band alignment in G0W0 (on r²SCAN's bands) gives the (1 1 0) surface of cubic francium astatide (space group #221) an ionisation energy of the most stable surface (G₀W₀) of 6.62 eV and a G0W0 electron affinity of the most stable surface of 1.91 eV.
GAM predicts that monoclinic Pb$_{6}$CdSnTe$_{8}$ (space group #10) (remark: doubtful: it includes the strain energy of another functional's geometry) has a formation energy from the elements of -0.2 eV/atom.
r²SCAN+U predicts that SrV4O10 (space group Cm) has an average Sr Bader charge of 1.71 e, an average V Bader charge of 2.26 e and an average O Bader charge of -1.07 e.
r2SCAN gives Ce2YRu2 (space group C2/c) a reflectivity for light of wavelength 450 nm of 53 %, a reflectivity for light of wavelength 550 nm of 53 %, a reflectivity for light of wavelength 633 nm of 52 % and a reflectivity for light of wavelength 650 nm of 53 %.
HSE06 with spin–orbit coupling gives conduction electrons in monoclinic Ag$_{2}$TeSe$_{2}$S (space group #9) a S (900 K, doping 1e+18 cm⁻³) of -673 uV/K, a S (900 K, doping 1e+19 cm⁻³) of -486 uV/K, a S (900 K, doping 1e+20 cm⁻³) of -293 uV/K and a S (900 K, doping 1e+21 cm⁻³) of -121 uV/K.
optB88-vdW predicts that CaAl4O7 (space group C2/c) has a lattice constant a of 12.870 Å, a b-axis lattice constant of 8.920 Å, a length of lattice vector c of 5.475 Å and a β of 105.86 °. As measured, it has a = 12.894, b = 8.89, c = 5.449 Å (powder, X-ray diffraction, on the paper's own axes).
r²SCAN+rVV10 gives K6CoSe4 (space group P63mc) a F$_{vib}$(50 K) of 21 meV atom⁻¹, a F$_{vib}$(100 K) of 15 meV atom⁻¹, a F$_{vib}$(200 K) of -11 meV atom⁻¹, a F$_{vib}$(298 K) of -49 meV atom⁻¹, a F$_{vib}$(600 K) of -209 meV atom⁻¹ and a F$_{vib}$(1000 K) of -482 meV atom⁻¹.
r²SCAN+rVV10 shifted to the HSE06 gap predicts that tetragonal FrMg$_{4}$P$_{3}$ (space group #123) has a long-wavelength refractive index of 2.51, an electronic part of the relative permittivity (ε$_{el}$) of 6.29, a n(589 nm) of 2.73, a birefringence Δn at long wavelengths of 0.027, an optical birefringence at 589 nm of 0.030 and a direct optical absorption onset E$_{onset}$ at 1 μm⁻¹ of 2.91 eV.
r2SCAN predicts that trigonal Cs$_{2}$LiAgF$_{6}$ (space group #164) has a magnetisation μ$_{0M}$ of 0.13 T.
r²SCAN+rVV10 and HSE06 predicts that triclinic AgNb$_{2}$F$_{12}$ (space group #2) has an electronic part of the relative permittivity (ε$_{el}$) of 2.44, an ionic contribution to the dielectric constant of 3.83, a real part of the refractive index of 1.56, a Δn of 0.086, an optical reflectivity at photon energies below E$_{g}$ of 0.048 and an electronic dipole polarizability of 16.2 Å³ per formula unit.
LDA gives the (1 0 0) surface of monoclinic Fe$_{2}$Co$_{3}$Ni$_{4}$ (space group #12) (thickness t = 10.0 Å) a magnetic moment per atom of 1.4 μB/atom.
r²SCAN+rVV10 shifted to the HSE06 gap gives InAl4Se7 (space group Pmn21) a long-wavelength refractive index of 2.48, an electronic part of the relative permittivity (ε$_{el}$) of 6.15, a n(589 nm) of 2.67, a birefringence Δn at long wavelengths of 0.092, an optical birefringence at 589 nm of 0.231 and a direct optical absorption onset E$_{onset}$ at 1 μm⁻¹ of 1.20 eV.
RPBE predicts that rhombohedral Na$_{2}$Mg(CO$_{3}$)$_{2}$ (space group #148) has a bulk modulus B$_{0}$ of 48 GPa. In the lab, it shows a bulk modulus of 68.6 GPa (single crystal, synchrotron single-crystal XRD in a diamond-anvil cell).
r2SCAN predicts that tetragonal Hf$_{3}$CoRu$_{2}$ (space group #123) has an unscreened Drude plasma energy of 4.22 eV, a minimum unscreened plasma energy over polarizations of 4.15 eV, a lowest plasmon energy of 13.02 eV, a solar energy absorption of an opaque layer of 49 %, a T$_{vis}$ of a 10 nm film of 23 % and a bandwidth of hyperbolic dispersion of 0.00 eV.
r2SCAN predicts that orthorhombic CuPd$_{2}$S$_{4}$ (space group #65) has a density of states at the Fermi energy of 0.18 per eV per atom.
r2SCAN gives orthorhombic Tl$_{2}$CrNpO$_{8}$ (space group #65) a nearest-neighbour Cr–O distance of 1.85 Å, a nearest-neighbour Np–O distance of 2.03 Å and a nearest-neighbour Tl–O distance of 2.21 Å.
r²SCAN+rVV10 predicts that monoclinic BiZnCl$_{5}$ (space group #15) has a formation energy relative to the convex hull of 59 meV atom⁻¹, an energy of cohesion of 2.80 eV/atom, a mass per unit volume of 3.66 g/cc and a spin-orbit-corrected formation energy per atom of -1.190 eV/atom.
G0W0 with spin-orbit coupling gives tetragonal MgIn$_{2}$SiAs$_{4}$ (space group #121) a calculated energy band gap of 1.5 eV.
r²SCAN+rVV10 predicts that monoclinic Cs$_{4}$ThO$_{4}$ (space group #12) has a formation energy relative to the convex hull of 0.0 meV atom⁻¹, an energy of cohesion of 4.58 eV/atom, a mass per unit volume of 6.14 g/cc and a spin-orbit-corrected formation energy per atom of -2.262 eV/atom.
optB88-vdW gives SnWS4 (space group P1) a density of states within about 0.4 eV of the Fermi energy of 0.397 states/eV per atom.
r2SCAN gives B1 baria (strained +4.5% in shear between [001] and [110]) a wavenumber of the lowest-lying optical phonon at the Brillouin zone centre (negative if imaginary) of 101.8 cm-1.
r²SCAN's bands fitted to HSE06's (with spin-orbit coupling) gives TlSe-type thallium indium sulfide (temperature: 600, bands: hse06, carriers: electrons, doping: 19) a SOC-included HSE06 gap of the input bands of 1.28 eV.
r2SCAN gives tetragonal CaIrPtGe$_{2}$ (space group #119) a formation energy from the elements of -0.7 eV/atom.
SCAN+rVV10 predicts that monoclinic N$_{2}$SeS$_{2}$O$_{2}$ (space group #15) (P = 1 GPa) has a calculated lowest direct bandgap of 1.562 eV.